DFT results

1. thulium nickel phosphide (TmNi4P2) (P42/mnm): r²SCAN energy below which phonons contribute half of the electrical resistivity at 77 K 18 meV
2. Sc-Hf-Mn compound ScHf3Mn8 (Cm): r²SCAN C46 -6.8 GPa
3. Y3Mg3PtSi2 (P-62m): r²SCAN spectral reflectance R(λ) at 450 nm 52 %, spectral reflectance R(λ) at 550 nm 45 %, spectral reflectance R(λ) at 633 nm 53 %, spectral reflectance R(λ) at 650 nm 54 %
4. silver gold oxide (AgAuO2) (P21/c), Au interstitial, equilibrated with the crystal's decomposition phases: r2SCAN with HSE06 band edges (remark: further charges may be stable) defect formation energy at mid-gap 1.38 eV
5. cubic indium mononitride: AM05 mean atomic volume 15.9 Å³ per atom [experiment: InN (P63mc): volume = 15.39 Å³/atom (diffraction)]
6. amorphous Si78Al22 oxynitride with 60% N: r²SCAN (remark: a learned potential made the glass) static relative permittivity 7.721
7. Ag2NiGaF7 (Imma): r2SCAN+U energy above hull (E_hull) 2 meV atom⁻¹, mass density 5.55 g cm⁻³
8. Ba-Pt-Cu compound BaPt2Cu (R3m): r²SCAN average Bader charge of Ba 1.34 e, average Bader charge of Pt -0.70 e, average Bader charge of Cu 0.06 e
9. 56.2SiO2-22.9GeO2-16.7TiO2-4.2B2O3 glass (mol%): r2SCAN+rVV10 (remark: a learned potential made the glass; the cells have voids) harmonic vibrational heat capacity per unit mass at 100 K 0.257 kJ/(kg K), harmonic vibrational heat capacity per unit mass at 150 K 0.386 kJ/(kg K), harmonic vibrational heat capacity per unit mass at 200 K 0.492 kJ/(kg K), harmonic vibrational heat capacity per unit mass at 250 K 0.580 kJ/(kg K), harmonic vibrational heat capacity per unit mass at room temperature 0.653 kJ/(kg K), harmonic vibrational heat capacity per unit mass at 400 K 0.763 kJ/(kg K)
10. NaNd2IrO6 (P21/c): r2SCAN shifted to the HSE06 gap (remark: 4f levels left out) calculated absorption edge offset above Eg 0.05 eV, energy at which direct absorption first reaches 10 per micrometre 1.71 eV, α_dir(589 nm) 7.8 per μm, limiting efficiency of a 0.5-micrometre-thick solar cell based on the direct absorption spectrum 26.7 %
11. wolframite-type scandium orthotantalate: HSE06+D3 heat of formation -3.36 eV per atom
12. calcium magnesium hydride (CaMg2H6) (P4/mmm): r²SCAN mean atomic volume 11.7 Å³ per atom
13. barium strontium gold silicide (BaSrAuSi3) (Fmmm): r²SCAN magnitude of the Sr quadrupole coupling constant 11.8 MHz, highest zero-field quadrupole resonance frequency of the Sr nuclei 1.96 MHz
14. MgSn3 (P63/mmc): r²SCAN wavelength of the dip in R(λ) 700 nm, R_min at the reflectivity dip 82 %
15. Ni-Sn compound NiSn4 (Ccce): r²SCAN C44 22.3 GPa, C55 25.3 GPa, C66 25.6 GPa
16. Ca-La-Au compound CaLaAu2 (Fm-3m): r²SCAN (remark: metallic, and in good metals electrons carry most of the heat) electronic contribution to the thermal conductivity at room temperature (Wiedemann–Franz law) 33 W/mK, ratio of bulk to shear moduli (K/G) 3.02, longitudinal speed of sound 3.21 km/s, shear wave velocity 1.54 km/s, Debye velocity 1.73 km/s, TD 175 K, minimum phonon thermal conductivity 0.41 W/mK